La3Pt4Ge4 (Immm) was studied in r2SCAN, where its density equals 10.40 g/cm³, its energy above competing phases equals 42 meV/atom, its cohesive energy equals 5.64 eV/atom and its states at Fermi level equals 0.56 per eV per atom. Within r2SCAN, LiTaN2 (R-3m) is found to have a density of 8.61 g/cm³ and a cohesive energy of 6.01 eV/atom. Within r2SCAN, In2N4W (Fd-3m, no. 227) is found to have a highest vibration at Γ, without the longitudinal shift of 903 cm⁻¹, a frequency of the strongest infrared line of 620 cm⁻¹, a share of the strongest infrared line in the strength of all of 78 %, a strength of the strongest infrared line of 9651 km/mol per formula unit and a strength per volume of all the infrared lines of 136.99 km/mol per Å³. In the lab, Cu2O (Pn-3m) shows an electron mass of 1 m_e. Cu2O (Pn-3m, no. 224) was studied in TPSS, where its mean electron effective mass equals 0.93 m_e. tetragonal SiS2 (I-42d) was studied in at 0 K, PBEsol, where its largest clamped Pockels coefficient r equals 3.16 pm/V, its largest clamped n³r equals 40.9 pm/V and its largest clamped n³r over the permittivity along the field equals 5.26 pm/V. BiO2 (Fm-3m) was studied in PBE, where its density equals 9.52 g/cm³, its energy above competing phases equals 161 meV/atom, its cohesive energy equals 3.77 eV/atom and its states at Fermi level equals 0.77 per eV per atom. Within PET-OMAD-S (machine-learned potential), Fe4NbSb4V3 (P-43m, no. 215) is found to have a shear modulus (Hill average) of 43.60 GPa, a Young's modulus (Hill average) of 119.9 GPa, a highest zone-centre vibration of the computed cell of 326.6 cm⁻¹, an energy of mixing from NbFeSb and VFeSb in the F-43m structure of 8.775 meV/atom, a Poisson's ratio (Hill average) of 0.375 and a longitudinal speed of sound in a polycrystal of 5.140 km/s. Within the Bethe-Salpeter equation (on r²SCAN's bands, from G0W0's gap), alpha-quartz-type AsGaO4 (gap: G0W0) is found to have a computed photon energy of the first bright exciton (counted from G0W0's gap) of 6.44 eV. F6NaSb (Fm-3m, no. 225) (3 GPa) was studied in LDA, where its mean electron effective mass equals 0.81 m_e. Experimentally, In (I4/mmm) has a volume of 26.14 Å³/atom (diffraction). Within MACE-MPA-0 (machine-learned potential), body-centered tetragonal In (remark: doubtful) is found to have a volume of 27.2 Å³/atom. YNbN2Br2 (P2/c) was studied in r²SCAN+rVV10, where its density equals 4.68 g/cm³ and its cohesive energy equals 5.58 eV/atom. Within r2SCAN, Ru2Al3 (P-3m1) is found to have a volume of 15.3 Å³/atom. Within band alignment in G0W0 (on r²SCAN's bands), a (0001)-oriented surface of BSe (R-3m, no. 166) is found to have a surface ionisation energy by G0W0 at the most stable face of 5.98 eV and a surface electron affinity by G0W0 of 2.87 eV. Within HSE06, CMgN2 (R-3m, no. 166) is found to have a computed band gap of 5.08 eV. Within r²SCAN+D4, Cl2Ge (P-3m1, no. 164) is found to have a density of 3.07 g/cm³. Ba2CuO2I (R-3m) was studied in PBEsol, where its elastic constant C33 equals 66.75 GPa, its elastic constant C44 equals 13.75 GPa, its Poisson's ratio (Hill average) equals 0.349, its longitudinal speed of sound in a polycrystal equals 3.517 km/s, its transverse speed of sound in a polycrystal equals 1.692 km/s and its elastic Debye temperature equals 189.2 K. Within PET-OMAD-S (machine-learned potential), Bi2SeTe3Tl2 (Cm, no. 8) is found to have a formation energy of -0.31 eV/atom. Within HSE06, Br5ClGa2Sr (P212121, no. 19) is found to have a computed band gap of 4.46 eV. Within r²SCAN+U, CrO (P2/c, no. 13) is found to have a magnetisation of 0.00 T and a lead of parallel spins over the best other order of -167 meV per magnetic atom. Within r²SCAN+D3(BJ)-ATM, a sheet of WMoSe4 (Pmmn) (2 layers) is found to have a cleavage energy of 0.33 J/m2. Within r2SCAN, Ga (Cmce) is found to have a lowest optical phonon at the zone centre (negative if imaginary) of 67.09 cm⁻¹. Within r2SCAN, BaPtSb (P63/mmc, no. 194) is found to have a phonon-limited resistivity at 300 K of 63.7 μΩ cm. Within r2SCAN, BaPdHg (P-6m2) is found to have a volume of 29.1 Å³/atom. LiFeTi2O6 (R3) was studied in r²SCAN+U, where its depth of the polar well equals 42.4 meV per atom and its barrier to reversing the polarisation equals 85.0 meV per atom.